DFT results

- Cd₃ZnS₄ (P4̄3m), electron trapped by its own lattice distortion: r²SCAN (remark: no self-trapped carrier was found) polaron stabilization energy 0.00 eV
- a-Ta₀.₇₂Hf₀.₁₅Zr₀.₁₃O₂.₃₆: r²SCAN+rVV10 (remark: a learned potential made the glass) density (d) 7.594 g/cm^3, elastic modulus (E) 111.420 GPa, mean coordination of the cations 5.891, mean bond length ⟨d⟩ 2.006 Å, formation energy relative to the pure elements -3.194 eV atom⁻¹
- YbCN₃H₃ (P6₃/m): HSE06 calculated minimum direct band gap 1.71 eV, calculated band gap in the presence of spin-orbit coupling 1.03 eV, calculated direct gap Eg,dir with spin-orbit coupling included 1.09 eV
- AgS (Cmcm): r²SCAN hyperbolic bandwidth 0.85 eV, average interband contribution to Im(ε) in the 800–2500 nm range 3.1
- CaAcMo₂O₈ (I4̄): HSE06 max. abs. magnetic moment per Mo atom (within atomic spheres) 0.44 μB
- La2Zn4Al3Sn (P-4m2): r²SCAN density of states at the Fermi energy including spin-orbit interaction 0.29 per eV per atom
- monoclinic ZrO₂, vanadium diffusing interstitially, q=+2, unpaired electrons: 3: HSE06 [1 0 1] migration barrier 2.33 eV
- KMnIrP₂ (I4̄m2): r²SCAN μ0M 0.22 T, DOS spin polarization at EF -19 %
- Li₅PtO₄ (P1̄): HSE06 calculated bandgap 1.51 eV
- WNiP (P6̄2m): r²SCAN mean W Bader volume 13.5 Å^3, mean Ni Bader volume 9.8 Å^3, mean P Bader volume 13.1 Å^3
- SrIr₂O₅ (P1̄): r²SCAN cell volume per atom 14.2 A^3/atom
- BaSiF₆ (R3̄): r²SCAN cell volume per atom 13.0 A^3/atom; vs expt.: BaSiF6 (R-3m): volume = 13.08 Å³/atom (diffraction)
- Ca₂Al₂Sn₂O₉ (Pbcn), Al vacancy: r²SCAN with HSE06 band edges (remark: further charges may be stable) emission FWHM at room temperature for hole capture in charge state -2 0.55 eV
- CaThH4 (P4/mmm): r²SCAN wavelength of the dip in R(λ) 400 nm, R_min at the reflectivity dip 9 %
- Ba2InO3Cl (P4/nmm): r²SCAN energy above the convex hull 0.0 meV atom⁻¹, cohesive energy 4.91 eV atom⁻¹, theoretical density 5.80 g/cm^3
- Mo₃VSe₇Te (P3m1), S-on-Se substitution (site 4 of 7), 1 in every 21 substituted: PBEsol+DMFT largest long-lived d-shell local moment in the paramagnetic state 0.589 μB, highest instantaneous on-site magnetic moment of the d electrons 1.876 μB
- K₄HgSb₂ (R3̄m): r²SCAN+rVV10 K phonon band center 94 cm⁻¹, Hg phonon band center 64 cm⁻¹, Sb phonon band center 86 cm⁻¹
- PdZr₂S₄ (Cm): r²SCAN calculated bandgap 0.64 eV
- SrLaAsSe (R3m), As vacancy, in the growth limit that most favours this defect: r²SCAN+rVV10 with HSE06 band edges (remark: further charges may be stable) defect formation energy of the +3 charge state for EF at the valence band edge -1.98 eV, defect formation energy of the +2 charge state for EF at the valence band edge -1.72 eV, defect formation energy of the +1 charge state for EF at the valence band edge -0.50 eV, defect formation energy of the 0 charge state for EF at the valence band edge 0.85 eV
- Ti2Zn2NiCuAl2 (P-4m2): r²SCAN cell volume per atom 13.7 A^3/atom
- Cs2(O2)Br (C2/m): r²SCAN+rVV10 shifted to the HSE06 gap n∞ 1.57, electronic part of the relative permittivity (εel) 2.48, refractive index at 589 nm 1.59, long-wavelength Δn 0.078, Δn at 589 nm 0.083, absorption threshold for vertical transitions at α = 1 μm⁻¹ 4.25 eV
- Pd₃SbTe (Pmc2₁): r²SCAN Pd 4d contribution to N(EF) in states per eV per Pd atom 0.40, Sb 5s contribution to N(EF) in states per eV per Sb atom 0.064, Sb 5p contribution to N(EF) in states per eV per Sb atom 0.60, Te 5s contribution to N(EF) in states per eV per Te atom 0.039, Te 5p contribution to N(EF) in states per eV per Te atom 0.73
- cristobalite-like GeSe₂ (I4̄2d): r²SCAN+rVV10 and r²SCAN Froehlich coupling parameter of the electron polaron 0.902, electron-polaron binding energy Eb 20 meV, conduction-band polaron mass 0.82 mₑ, Fröhlich coupling constant α for holes 0.785, polaron binding energy for holes 18 meV, hole polaron effective mass 0.55 mₑ
- FeCo₂Pt₉ (P4/mmm): r²SCAN average partial charge on iron by Bader partitioning 1.05 e, average partial charge on cobalt by Bader partitioning 0.79 e, average partial charge on platinum by Bader partitioning -0.29 e
- YSc₂Ni₉ (R3̄m): r²SCAN logarithmic derivative of the magnetic moment with respect to volume 2.24, B 161 GPa
- MgHfWO₆ (P4₂nm), at 600 kelvin: r²SCAN lattice thermal conductivity κL 3.1 W/(m·K), lattice thermal conductivity κ_pure of isotopically pure material 3.1 W/(m·K), κL at 100 nm grain size 2.5 W/(m·K), lattice thermal diffusivity αL 0.93 mm²/s, constant-volume heat capacity 3.30 MJ/(m³ K), heat-capacity-weighted anharmonic phonon linewidth as a percentage of frequency 6.0
- Pb₂SnZnS₄ (Pm), under 2 GPa: r²SCAN electron band mass 0.48 mₑ
- Sr3Pd2Au2Sn4 (Immm): r²SCAN plasma frequency 3.69 eV, RMS Fermi velocity 5.19 ×10⁵ m/s, product of resistivity and mean free path 20.1 ×10⁻¹⁶ Ω m², minimum unscreened plasma frequency 2.34 eV, max. plasma freq. 4.26 eV, ρ0λ along the best axis 15.9 ×10⁻¹⁶ Ω m²
- Nb₆C₅(021) on Ti(101̄1): r²SCAN+rVV10 work of interfacial separation 5.00 J m-2, shortest interfacial contact distance 2.03 Å, contact potential difference Φ(Nb₆C₅) − Φ(Ti) -0.09 eV
- Mg₆ZnMnO₈ (P4/mmm): r²SCAN+U electron band mass 0.35 mₑ
- Hf₂GaSb₃ (P4̄m2), under 3 GPa: HSE06 DOS near EF (about ±0.2 eV) 0.275 states/eV per atom
- SrMgGa₃ (Cmcm): r²SCAN size of the Mg NMR quadrupolar coupling CQ 7.14 MHz, maximum magnesium nuclear quadrupole resonance (NQR) frequency 2.02 MHz